Calculated properties

Task: estimate the r2SCAN meta-GGA result for a neutral W-on-Mo antisite in Zr2WMo3 (R-3m) (24-atom cell).
Answer: electronic density of states near the Fermi level (within about 0.4 eV) 0.536 states/eV per atom

Q: What does r2SCAN meta-GGA give for Hf5TiC2N4 (#12) (+1% biaxial strain in the (001) plane)?
A: The electronic density of states near the Fermi level (within about 0.4 eV) is 0.276 states/eV per atom, the strain energy E_s is 4.199 meV atom⁻¹ and the average in-plane stress (σ_xx + σ_yy)/2 (tensile > 0) is 5.940 GPa.

Q: What does DFT (PBEsol) give for MoIr (Pnma) (-3% uniaxial strain along [001])?
A: The electronic density of states near the Fermi level (within about 0.4 eV) is 0.752 states/eV per atom, the strain energy E_s is 20.30 meV atom⁻¹ and the stress along the uniaxial loading direction (positive for tension) is -14.73 GPa.

Task: estimate the HSE06 hybrid DFT result for a Mn dopant on an Ir site (11-fold site) in Ir3Si2 (#164) (1 in 18).
Answer: electronic density of states near the Fermi level (within about 0.4 eV) 0.151 states/eV per atom, spin polarization around the Fermi energy 1.35 %, total spin moment per cell 3.125 Bohr magnetons and maximum local spin moment 3.707 Bohr magnetons

Task: estimate the vdW-DF-C09 result for an Ir dopant on a Co site in L21 MnCo2Al (1 in 16).
Answer: electronic density of states near the Fermi level (within about 0.4 eV) 0.684 states/eV per atom, spin polarization around the Fermi energy 70.10 %, total spin moment per cell 32.22 Bohr magnetons and maximum local spin moment 2.535 Bohr magnetons

Q: What does mBEEF give for a neutral Al interstitial in AgAl7 (R-3m) (32-atom cell)?
A: The electronic density of states near the Fermi level (within about 0.4 eV) is 0.321 states/eV per atom.

Task: estimate the r2SCAN+D3(BJ) result for BaPd2Cd (#59).
Answer: electronic density of states near the Fermi level (within about 0.4 eV) 0.377 states/eV per atom

Q: What does DFT (PBEsol) give for a N dopant on a B site in AlB2-type NbB2 (1 in 16)?
A: The electronic density of states near the Fermi level (within about 0.4 eV) is 0.367 states/eV per atom.

Q: What does OFR2 give for Mo4Se6TeS (P1)?
A: The electronic density of states near the Fermi level (within about 0.4 eV) is 0.288 states/eV per atom.

Q: What does HSE12 give for neutral interstitial H in Ca2MgCu2 (#164) (30-atom cell)?
A: The electronic density of states near the Fermi level (within about 0.4 eV) is 0.504 states/eV per atom.

Task: estimate the BEEF-vdW result for Ta2TiRh9 (#164).
Answer: electronic density of states near the Fermi level (within about 0.4 eV) 0.741 states/eV per atom

Q: What does SG4 give for W2Ru4IrPt (#5) (Amm2 order)?
A: The electronic density of states near the Fermi level (within about 0.4 eV) is 0.559 states/eV per atom.

Task: estimate the SCAN+rVV10 result for Au2AgPd7Sn2 (Cm).
Answer: electronic density of states near the Fermi level (within about 0.4 eV) 0.426 states/eV per atom

Task: estimate the BEEF-vdW result for Y2Fe17 (#166).
Answer: electronic density of states near the Fermi level (within about 0.4 eV) 1.162 states/eV per atom, spin polarization around the Fermi energy -6.42 % and maximum local spin moment 2.504 Bohr magnetons
As measured, it has an ordered moment of 1.94 μB (for Fe, 10 K, neutron powder diffraction).

Q: What does SOGGA give for an Al dopant on a Zn site in MgRhZn (#107) (1 in 9)?
A: The electronic density of states near the Fermi level (within about 0.4 eV) is 0.292 states/eV per atom.

Task: estimate the r2SCAN meta-GGA result for Ti3V3C4Si2 (#156).
Answer: electronic density of states near the Fermi level (within about 0.4 eV) 0.389 states/eV per atom

Task: estimate the DFT (PBEsol) result for a Ca dopant on a Ba site (next to 6 Au and 12 Pt) in Ba2Pt5Au5 (#47) (1 in 4).
Answer: electronic density of states near the Fermi level (within about 0.4 eV) 0.481 states/eV per atom

Task: estimate the DFT-LDA result for a neutral O vacancy in MgSc3O (Pm-3m) (40-atom cell).
Answer: electronic density of states near the Fermi level (within about 0.4 eV) 0.830 states/eV per atom

Task: estimate the WC result for a P dopant on an O site in YCu3O4 (#223) (1 in 16).
Answer: electronic density of states near the Fermi level (within about 0.4 eV) 0.389 states/eV per atom

Q: What does DFT-LDA give for Fe7Mo6 μ phase?
A: The electronic density of states near the Fermi level (within about 0.4 eV) is 1.308 states/eV per atom, the spin polarization around the Fermi energy is -5.19 % and the maximum local spin moment is 0.664 Bohr magnetons.

Task: estimate the mBEEF result for Mo3Ta2NbC6 (#164).
Answer: electronic density of states near the Fermi level (within about 0.4 eV) 0.454 states/eV per atom

Task: estimate the SCAN+rVV10 result for delta-WN.
Answer: electronic density of states near the Fermi level (within about 0.4 eV) 0.510 states/eV per atom

Task: estimate the MS-PBEl result for Ti5Ni3Pd3Al (#44) (at 3 GPa).
Answer: electronic density of states near the Fermi level (within about 0.4 eV) 1.023 states/eV per atom

Q: What does optB88-vdW give for Sc2Mn2PbSi (#74)?
A: The electronic density of states near the Fermi level (within about 0.4 eV) is 0.995 states/eV per atom, the spin polarization around the Fermi energy is -11.83 % and the maximum local spin moment is 2.733 Bohr magnetons.

Q: What does HSE06 hybrid DFT give for Cu6InSn (#187)?
A: The electronic density of states near the Fermi level (within about 0.4 eV) is 0.231 states/eV per atom.

Task: estimate the r2SCAN meta-GGA result for AgCu2MnSe4 (#121).
Answer: electronic density of states near the Fermi level (within about 0.4 eV) 0.538 states/eV per atom, spin polarization around the Fermi energy 41.93 % and maximum local spin moment 3.302 Bohr magnetons

Task: estimate the HSE06 hybrid DFT result for W3CoNiAl3 (#190).
Answer: electronic density of states near the Fermi level (within about 0.4 eV) 0.550 states/eV per atom

Q: What does r2SCAN meta-GGA give for Ta2W4Mo (#8)?
A: The electronic density of states near the Fermi level (within about 0.4 eV) is 0.416 states/eV per atom.

Task: estimate the HSE06 hybrid DFT result for Ni7PtSn8 (#164).
Answer: electronic density of states near the Fermi level (within about 0.4 eV) 0.342 states/eV per atom

Task: estimate the HSE06 hybrid DFT result for La4BiS7 (#115).
Answer: electronic density of states near the Fermi level (within about 0.4 eV) 0.177 states/eV per atom

Task: estimate the r2SCAN+D3(BJ) result for Pt3TiTeSe7 (#8) (+1.6% biaxial strain in the (001) plane).
Answer: electronic density of states near the Fermi level (within about 0.4 eV) 0.171 states/eV per atom, strain energy E_s 2.484 meV atom⁻¹ and average in-plane stress (σ_xx + σ_yy)/2 (tensile > 0) 1.171 GPa

Q: What does HSE06 hybrid DFT give for In substituting for Si (next to 3 C) in Ge2SiC (Pm) (1 in 6)?
A: The electronic density of states near the Fermi level (within about 0.4 eV) is 0.065 states/eV per atom.